| crystal | space group | system | theory | remark | result | measured |
|---|---|---|---|---|---|---|
| In4SiS4 | Cc | -2% uniaxial strain along [010] | HSE06 hybrid DFT | - | theoretical bandgap energy 0.88 eV | - |
| CoNiGe2Si2 | R3m | +3% biaxial strain in the (0001) plane | DFT (PBEsol) | - | DOS near E$_F$ (about ±0.2 eV) 0.276 states/eV per atom; strain-induced change in total energy 19.76 meV/atom; ⟨σ$_∥$⟩ (tension positive) 7.485 GPa | - |
| Ho$_4$GaSbS$_9$ | #41 | - | r2SCAN meta-GGA | - | zz component of the Ga electric-field-gradient tensor in its principal axis system -1.93 ×10²¹ V/m²; η of the EFG at Ga 0.49; absolute value of the nuclear quadrupole coupling constant of gallium 7.96 MHz; highest pure quadrupole resonance frequency of gallium 4.14 MHz; zz component of the Sb electric-field-gradient tensor in its principal axis system -25.4 ×10²¹ V/m²; η of the EFG at Sb 0.65 | - |
| C$_{14}$H$_{14}$CdCl$_2$N$_2$O$_4$ | #2 | - | HSE06 hybrid DFT | - | theoretical bandgap energy 3.87 eV | - |
| ordered In$_{0.75}$Al$_{0.25}$P | #121 | -0.8% isotropic strain within the (100) plane | DFT (PBEsol) | - | strain-induced change in total energy 0.947 meV/atom; ⟨σ$_∥$⟩ (tension positive) -0.797 GPa | - |
| Gd(HSO$_4$)$_3$ | #173 | - | r2SCAN meta-GGA | - | magnetization 0.38 T | - |
| Ba$_3$YMg$_4$ | #123 | - | r2SCAN meta-GGA | - | bare conduction-electron plasma energy E$_p$ 3.11 eV; minimum Drude plasma frequency over polarization directions 2.33 eV; lowest plasmon frequency 8.79 eV; plasmonic figure of merit −ε′/ε″ at 633 nm 0.15; solar absorptivity of the opaque material 42 %; light transmittance τ$_v$ of a 10 nm layer 37 % | - |
| FeIrBr$_6$ | #163 | at T = 600 K | r2SCAN+U+rVV10 | - | Λ$_{median}$ of heat-carrying phonons 13 nm; median speed of heat-carrying phonons 1.6 km/s; median heat-carrier lifetime 7.1 ps | - |
| Ce2CdO2Se2 | P42/nmc | at 600 K | r2SCAN meta-GGA | - | Λ$_{median}$ of heat-carrying phonons 7.3 nm; median speed of heat-carrying phonons 2.2 km/s; median heat-carrier lifetime 4.4 ps | - |
| francium potassium yttrium bromide (Fr2KYBr6) | Fm-3m, cubic | - | r2SCAN+rVV10 | - | cell volume per atom 39.6 Å3/atom | - |
| Nb$_2$Mn$_3$Pt | #194 | - | r2SCAN meta-GGA | - | absolute value of the nuclear quadrupole coupling constant of manganese 17.6 MHz; highest pure quadrupole resonance frequency of manganese 5.25 MHz | - |
| C$_6$H$_{12}$CuN$_4$OS$_2$ | #9 | - | r2SCAN+rVV10 | - | valence-band hole effective mass at an angle of 4° to c 18 mₑ; hole effective mass at 4° from the normal to the bc plane 28 mₑ; effective hole mass parallel to b 36 mₑ | - |
| VNi12Sn3 | P4/mmm | - | r2SCAN meta-GGA | metallic, and in good metals electrons carry most of the heat | B/G 2.13; speed of sound (longitudinal) 5.81 km/s; transverse sound velocity 3.12 km/s; v$_m$ 3.48 km/s; characteristic Debye temperature Θ 452 K; κ$_{ph}$,min 1.3 W/(m K) | - |
| wurtz-stannite AgCd$_2$GaS$_4$ | - | -4.5% isotropic strain within the (001) plane | PBEsol+D3(BJ) | - | hole conductivity effective mass (directional harmonic mean) 0.385 mₑ | - |
| Mg3N2 | R-3c | - | HSE06 hybrid DFT | - | theoretical bandgap energy 2.29 eV | Mg3N2 (Ia-3): band gap = 2.8 eV |
| rock-salt GaN | Fm-3m | - | r2SCAN + SOC | - | electronic band gap at the r2SCAN+SOC level 1.16 eV | GaN (P63mc): band gap = 3.39 eV (bulk) |
| Zr$_6$CuTe$_2$ | #157 | S-for-Te substitution, 1 out of 12 | r2SCAN meta-GGA | - | ΔE$_{sub}$ -0.59 eV | - |
| Hf$_2$BiS | #194 | (10-10) face | r2SCAN meta-GGA | - | surface energy γ 0.88 J/m² | - |
| NbBO4 | I41/amd | (110) surface, ending in 2 O over NbB | r2SCAN meta-GGA | - | energy of occupied surface states above the valence band maximum 0.10 eV; isotropic part of the surface stress tensor (positive for tension) 3.5 N/m | - |
| TiSn$_3$S$_7$Se | #160 | +1% [0001] uniaxial strain | PET-MAD-S 1.6 (machine-learned potential) | - | cell volume per atom 23.4 Å3/atom | - |
| ordered LiTa$_{0.5}$Nb$_{0.5}$O$_3$ | #146 | Mn-for-Li substitution, crystallographic site 3a located at 0, 0, 0 | r2SCAN with HSE06 band edges | further charges may be stable | free-to-bound emission linewidth at 300 K (hole capture in charge state +2) 0.73 eV | - |
| PbGeTeSe | #31 | - | r2SCAN+rVV10 | - | ρ 7.18 g/cm³; energy above the convex hull of competing phases 37 meV/atom; cohesive energy per atom 3.41 eV per atom | - |
| FeCo$_2$ZnC | #12 | - | r2SCAN meta-GGA | - | maximum spin moment within an atomic sphere 2.20 Bohr magnetons | - |
| SrSeO$_4$ | #63 | - | r2SCAN meta-GGA | - | single-axis rms displacement u$_{rms}$ (Sr, 298 K) 0.096 Å; single-axis rms displacement u$_{rms}$ (Se, 298 K) 0.090 Å; single-axis rms displacement u$_{rms}$ (O, 298 K) 0.128 Å | - |
| TlDySe$_2$ | #166 | small hole polaron | r2SCAN+rVV10 | no self-trapped carrier was found | polaron binding energy 0.00 eV | - |
| Sn$_3$Cd$_2$SeTe$_4$ | #160 | at the lattice parameters of Sn$_3$Zn$_2$SeTe$_4$ | DFT (PBEsol) | - | DOS near E$_F$ (about ±0.2 eV) 0.115 states/eV per atom | - |
| TmTa$_5$B$_{12}$ | #10 | - | r2SCAN meta-GGA | 4f moments left out | net magnetization 0.00 μB/atom | - |
| HfZrN2 | P-6m2 | - | DFT (PBEsol) | - | DOS near E$_F$ (about ±0.2 eV) 0.261 states/eV per atom | - |
| CaMgBi$_2$ | #139 | - | r2SCAN+rVV10 | - | interband contribution to ε$_2$ at 0.5 eV 8.3; interband contribution to ε$_2$ at 0.75 eV 5.5; interband contribution to ε$_2$ at 1 eV 5.7; interband contribution to ε$_2$ at 1.25 eV 3.1; interband contribution to ε$_2$ at 1.5 eV 2.9; interband contribution to ε$_2$ at 2 eV 5.0 | - |
| KNaNdTaO$_5$ | #129 | Zr-for-Nd substitution | r2SCAN with HSE06 band edges | further charges may be stable; 4f levels left out | (+/0) level relative to the valence band maximum 4.03 eV; (+/0) level's depth below the conduction band minimum 0.94 eV | - |
| Mg$_5$Rh$_6$Sn | #65 | - | r2SCAN meta-GGA | - | cell volume per atom 15.0 Å3/atom | - |
| Rh$_4$Zn$_3$Sb | #139 | (100) face, 10.8 Å thin film | MS0 | - | DOS near E$_F$ (about ±0.2 eV) 0.448 states/eV per atom | - |